Crystal, Symmetry, System, Functional, Remark, Result, experimental value
Sr2AcPaO6, P21/c, -, HSE06 hybrid DFT, -, theoretical minimum vertical gap between the valence and conduction bands 5.47 eV; theoretical band gap in the presence of spin-orbit coupling 4.87 eV; theoretical direct band gap with SOC 5.01 eV, -
francium silver indium bromide Fr2AgInBr6, Fm-3m, -, HSE06 hybrid DFT, -, theoretical minimum vertical gap between the valence and conduction bands 1.30 eV; theoretical band gap in the presence of spin-orbit coupling 1.27 eV; theoretical direct band gap with SOC 1.27 eV, -
RbFe2AuCl8, P-1, -, HSE06 hybrid DFT, -, theoretical minimum vertical gap between the valence and conduction bands 2.72 eV; theoretical band gap in the presence of spin-orbit coupling 2.54 eV, -
calcium hafnium oxide CaHfO3, Imma, -, r2SCAN meta-GGA, -, theoretical minimum vertical gap between the valence and conduction bands 4.60 eV; theoretical band gap in the presence of spin-orbit coupling 4.57 eV, -
Y3InO6, Ia-3, -, HSE06 hybrid DFT, -, theoretical minimum vertical gap between the valence and conduction bands 4.10 eV, "Y1.5In0.5O3 (alloy, Ia-3): band gap 4.7 eV (film, UV-vis transmission)"
strontium cerium rhodium oxide Sr2CeRhO6, P21/c, -, r2SCAN meta-GGA, -, theoretical minimum vertical gap between the valence and conduction bands 0.10 eV, -
NiP4O12, C2/c, -, HSE06 hybrid DFT, -, theoretical minimum vertical gap between the valence and conduction bands 2.43 eV, -
TbFeO3, Pnma, -, PBE0, 4f levels left out, theoretical minimum vertical gap between the valence and conduction bands 4.39 eV, -
Mg2OTe, Pmmn, -, HSE06 hybrid DFT, -, theoretical minimum vertical gap between the valence and conduction bands 3.00 eV; mass per unit volume 4.58 g/cm^3; energy relative to the most stable decomposition products 137 meV per atom, -
C7H4CuNS2, I-4, -, HSE06 hybrid DFT, -, theoretical minimum vertical gap between the valence and conduction bands 3.28 eV; theoretical band gap in the presence of spin-orbit coupling 3.25 eV, -
lead indium thorium telluride PbIn2ThTe4, P2/m, -, HSE06 hybrid DFT, -, theoretical minimum vertical gap between the valence and conduction bands 0.66 eV; theoretical band gap in the presence of spin-orbit coupling 0.43 eV; theoretical direct band gap with SOC 0.63 eV, -
barium strontium silver chloride BaSr2AgCl8, P-1, -, HSE06 hybrid DFT, -, theoretical minimum vertical gap between the valence and conduction bands 1.62 eV, -
potassium silver cobalt fluoride K2AgCoF6, Immm, -, HSE06 hybrid DFT, -, theoretical minimum vertical gap between the valence and conduction bands 2.05 eV, -
AgAsSe2, R-3m, based on the r2SCAN crystal structure, G₀W₀@HSE06, -, theoretical minimum vertical gap between the valence and conduction bands 1.11 eV, "AgAsSe2 (rocksalt (B1), Fm-3m): band gap 0.9 eV"
TcRb2I4Br2, I4/mmm, -, HSE06 hybrid DFT, -, theoretical minimum vertical gap between the valence and conduction bands 1.86 eV, -
rubidium silver selenide RbAg3Se2, C2/m, -, HSE06 hybrid DFT, -, theoretical minimum vertical gap between the valence and conduction bands 0.86 eV; theoretical band gap in the presence of spin-orbit coupling 0.81 eV, -
WCl6, P-3m1, -, HSE06 hybrid DFT, -, theoretical minimum vertical gap between the valence and conduction bands 2.40 eV; theoretical band gap in the presence of spin-orbit coupling 2.35 eV; theoretical direct band gap with SOC 2.35 eV, -
Bi4Ti3O12, Aea2, -, r2SCAN meta-GGA, -, theoretical minimum vertical gap between the valence and conduction bands 3.46 eV; theoretical band gap in the presence of spin-orbit coupling 2.64 eV, "band gap 3.33 eV (orthorhombic layered perovskite (Aurivillius), powder, UV-vis diffuse reflectance spectroscopy)"
thallium yttrium gold sulfide Tl2YAuS3, C2/c, -, HSE06 hybrid DFT, -, theoretical minimum vertical gap between the valence and conduction bands 0.91 eV; theoretical band gap in the presence of spin-orbit coupling 0.66 eV, -
cesium lithium iron oxide Cs3LiFeO4, Cc, -, HSE06 hybrid DFT, -, theoretical minimum vertical gap between the valence and conduction bands 2.68 eV, -
cobalt aluminum oxide CoAlO3, R-3, -, HSE06 hybrid DFT, -, theoretical minimum vertical gap between the valence and conduction bands 4.47 eV; theoretical band gap in the presence of spin-orbit coupling 4.47 eV, -
Ba3LaScS6, R-3c, -, HSE06 hybrid DFT, -, theoretical minimum vertical gap between the valence and conduction bands 3.04 eV; theoretical band gap in the presence of spin-orbit coupling 2.96 eV, -
GaN5O14, C2, -, r²SCAN+rVV10, -, theoretical minimum vertical gap between the valence and conduction bands 2.20 eV, -
cesium indium sulfide CsIn5S8, C2/m, -, HSE06 hybrid DFT, -, theoretical minimum vertical gap between the valence and conduction bands 2.39 eV; theoretical band gap in the presence of spin-orbit coupling 2.32 eV, -